Q: What does r²SCAN give for MgPt₂Ag (P4/mmm)?
A: The formation energy per atom is -0.49 eV/atom.

Task: estimate the r2SCAN+rVV10 result for Pb₂Br₃F (C2/m).
Answer: 2p-projected electron count per F site in the occupied bands 5.6 and centroid of the occupied F 2p PDOS (E_VBM = 0) -3.50 eV

Task: estimate the r2SCAN+rVV10 result for CaMg₂BiAs (P3m1).
Answer: bulk modulus divided by modulus of rigidity 1.46, longitudinal sound velocity 4.37 km s⁻¹, vt 2.61 km s⁻¹, mean sound velocity vm 2.89 km s⁻¹, Debye temp. 290 K and κ_min 0.60 W m-1 K-1

Q: What does r2SCAN + SOC give for LaAuS₂ (P2₁/m)?
A: The valence-band spin splitting is 0.00 meV, the spin-splitting parameter α of the valence band is 0.00 eV Å, the spin-splitting energy ΔE (CB) is 0.00 meV and the linear spin-splitting coefficient of the conduction band is 0.00 eV Å.

Task: estimate the PBEsol result for CrN (P6₃mc).
Answer: cell volume per atom 7.9 A^3/atom
Experimentally, CrN (Fm-3m) has a volume of 8.92 Å³/atom (diffraction).

Q: What does HSE06 + SOC give for Ba₃Sb₂O (Pbam)?
A: The intrinsic Seebeck coefficient along the a axis at 600 K is -197 μV/K, the intrinsic Seebeck coefficient along the a axis at 900 K is -247 μV/K, the intrinsic Seebeck coefficient along the b axis at 600 K is -657 μV/K, the intrinsic Seebeck coefficient along the b axis at 900 K is -445 μV/K, the intrinsic Seebeck coefficient along the c axis at 600 K is 298 μV/K and the intrinsic Seebeck coefficient along the c axis at 900 K is 231 μV/K.

Q: What does r²SCAN give for HfNiSi (Pnma)?
A: The directionally averaged linear thermal expansion coefficient αL at 100 K is 4.6 10⁻⁶/K, the directionally averaged linear thermal expansion coefficient αL at 200 K is 7.3 10⁻⁶/K, the directionally averaged linear thermal expansion coefficient αL at 300 K is 8.2 10⁻⁶/K, the directionally averaged linear thermal expansion coefficient αL at 400 K is 8.6 10⁻⁶/K, the directionally averaged linear thermal expansion coefficient αL at 500 K is 8.8 10⁻⁶/K and the directionally averaged linear thermal expansion coefficient αL at 700 K is 9.0 10⁻⁶/K.

Q: What does r2SCAN shifted to the HSE06 gap give for YAg₃Se₃ (R3̄)?
A: The refractive index n (λ → ∞) is 2.79, the electronic dielectric constant is 7.78, the refractive index n (λ = 589 nm) is 3.14, the zero-frequency electronic birefringence Δn(0) is 0.162, the 589 nm birefringence is 0.355 and the direct absorption onset at α = 1 μm⁻¹ is 1.71 eV.

Q: What does r2SCAN+rVV10, for the best-conducting or the mean polarisation give for Ca2Y3Se4I2 (P-3m1)?
A: The energy ħω_pl of the lowest plasma resonance (highest-conductivity or mean polarisation) is 1.99 eV.

Q: What does r²SCAN give for substitutional As on the Si site at the TiSi(101)/Si(001) interface (incorporated dose: 1.69x10^14 at/cm2) (remark: a nearly equal site gives another shift; an idealized interface; this method failed its lab check)?
A: The energy change on moving the impurity from bulk silicon to the interface is -0.75 eV, the ΔE_seg (TiSi bulk → interface) is -0.36 eV, the site energy inside TiSi with respect to that inside Si is -0.39 eV and the Schottky barrier height change for electrons relative to the clean interface is -0.32 eV.

Q: What does HSE06 give for La₂Pt₄Sb₃As (P4̄m2)?
A: The theoretical energy band gap is 0.00 eV.

Task: estimate the r2SCAN+rVV10 result for V4SiTe8 (F-43m).
Answer: electric field gradient (EFG) Vzz at vanadium nuclei 0.95 ×10²¹ V/m², EFG asymmetry (V) 0.00, magnitude of CQ(V) 1.19 MHz, highest-frequency V NQR line 0.256 MHz and electric field gradient (EFG) Vzz at silicon nuclei 0.00 ×10²¹ V/m²